Q: What does r2SCAN give for RbTl2TaO4 (Cm)?
A: The volume is 22.1 Å³/atom.

Task: estimate the PBEsol result for ordered BaAs2.25P0.75 (P1, No. 1).
Answer: volume 26.7 Å³/atom

Task: estimate the r2SCAN result for La1 Ni1 Ru1 Sn2 (P4/nmm, No. 129).
Answer: volume 21.0 Å³/atom

Task: estimate the r2SCAN result for C2 Re1 W1 (P-6m2, No. 187).
Answer: volume 10.2 Å³/atom

Task: estimate the r2SCAN+rVV10 result for K3Mn5Al2Ge2O18 (P21).
Answer: volume 13.4 Å³/atom

Q: What does r2SCAN give for CaYP2 (R-3m)?
A: The volume is 23.9 Å³/atom.

Q: What does LAK give for SnO2 (Fddd)?
A: The volume is 13.9 Å³/atom.
When SnO2 (P42/mnm) is measured, the volume is 11.91 Å³/atom (diffraction).

Task: estimate the MACE-MPA-0 (machine-learned potential) result for C1 N3 Ta2 Ti2 (Pm, No. 6).
Answer: volume 10.6 Å³/atom